SrCa2Te3 (Immm), Ca vacancy, in the growth that favours it most; r2SCAN+rVV10 with HSE06 band edges; E<sub>form</sub> at the VBM (q = +2) 1.72 eV; E<sub>form</sub> at the VBM (q = -1) 2.55 eV; E<sub>form</sub> at the VBM (q = -2) 3.10 eV
orthorhombic Pt<sub>2</sub>Ta (Cmcm); MACE-MPA-0 (machine-learned potential); formation energy per atom -0.76 eV/atom
FeCo2Pd2Pt (Amm2); DFT (r2SCAN); magnetic moment per atom 1.33 μB/atom
Sr4CaFe2O6S2 (P-4m2); DFT (r2SCAN); sulfur electric field gradient (V<sub>zz</sub>) 1.59 ×10²¹ V/m²; asymmetry parameter η of the S EFG tensor 0.29; magnitude of C<sub>Q</sub>(S) 2.67 MHz; highest ν<sub>NQR</sub>(S) 1.35 MHz
Cu3SbS4 (P-43m), -1% biaxial strain in the (110) plane; DFT-PBEsol; V/N 19.0 Å³ per atom [experimental value: unstrained Cu3SbS4 (I-42m): volume 19.49 Å³/atom (diffraction)]
hexagonal ZrScN (P-6m2); PET-OMat-S (machine-learned potential) (remark: without LO-TO splitting); maximum zone-center phonon frequency (no LO-TO splitting) 527 cm⁻¹
tetragonal Zr<sub>2</sub>ScGe<sub>2</sub> (P4/mbm); DFT (r2SCAN); spontaneous magnetization 0.10 T; P(E<sub>F</sub>) 24 %
hexagonal Al<sub>2</sub>Au<sub>3</sub>Sr (P6/mmm); hybrid DFT (HSE06); lowest Γ-point phonon frequency excluding acoustic modes (imaginary reported as negative) 46.41 cm⁻¹
Na2Ni3(PO4)2(OH)2 (C2/m); r2SCAN+U and HSE06; high-frequency relative permittivity 2.88; ε<sub>0</sub> − ε<sub>∞</sub> 8.98; n 1.70; double refraction 0.030; reflectance in the transparent region below the gap 0.067; electronic polarisability 17.8 Å³ per formula unit
rhombohedral GaAu<sub>8</sub>Cu<sub>6</sub> (R-3); DFT (r2SCAN); imaginary part of the interband dielectric function at 0.5 eV 153; imaginary part of the interband dielectric function at 0.75 eV 58; imaginary part of the interband dielectric function at 1 eV 30; imaginary part of the interband dielectric function at 1.25 eV 15; imaginary part of the interband dielectric function at 1.5 eV 8.6; imaginary part of the interband dielectric function at 2 eV 7.0
monoclinic VFrP<sub>2</sub>S<sub>7</sub> (C2); r2SCAN+rVV10; phosphorus electric field gradient (V<sub>zz</sub>) 3.20 ×10²¹ V/m²; asymmetry parameter η of the P EFG tensor 0.31
monoclinic InSiSe<sub>3</sub> (C2/m), N atom occupying a Se lattice site, Wyckoff position 4i (0.14, 0, 0.92); r2SCAN+rVV10 with HSE06 band edges; (0/1+) CTL above the VBM 0.09 eV; (0/1+) CTL below the CBM 1.16 eV; (1-/0) CTL above the VBM 0.23 eV; (1-/0) CTL below the CBM 1.03 eV
Mn3Fe2Sb(PO4)6 (P1); r2SCAN+U; C45 0.0 GPa; C46 15.9 GPa; C56 0.9 GPa
Zr2TiPd4Sb4 (I-42m), electrons; r2SCAN+SOC (remark: The undoped crystal's own electrons and holes change the coefficient by 10 μV/K or more up to 10¹⁸ per cm³ at 600 K and up to 10¹⁹ at 900 K, and the second set's often at heavier doping and lower temperature too. Those values hang on the gap, and on giving electrons and holes the same relaxation time. HSE06 gives these bands a gap of 0.79 eV); absolute Seebeck coefficient S(T = 600 K) at doping level N = 1e+18 cm⁻³ -542 μV K⁻¹; absolute Seebeck coefficient S(T = 600 K) at doping level N = 1e+19 cm⁻³ -491 μV K⁻¹; absolute Seebeck coefficient S(T = 600 K) at doping level N = 1e+20 cm⁻³ -301 μV K⁻¹; absolute Seebeck coefficient S(T = 600 K) at doping level N = 1e+21 cm⁻³ -133 μV K⁻¹
a-Al<sub>0.49</sub>Y<sub>0.24</sub>Hf<sub>0.18</sub>Zr<sub>0.09</sub>O<sub>1.64</sub>; r2SCAN+rVV10 (remark: a learned potential made the glass; this method failed its lab check; its conductivities tend to be low); k<sub>AF</sub> (T = 300 K) 0.921 W/(m K); thermal diffusivity at 300 K 0.385 mm²/s
BeTe (001) with a PdCu<sub>3</sub> overlayer; DFT (r2SCAN); interfacial energy 1.05 J/m^2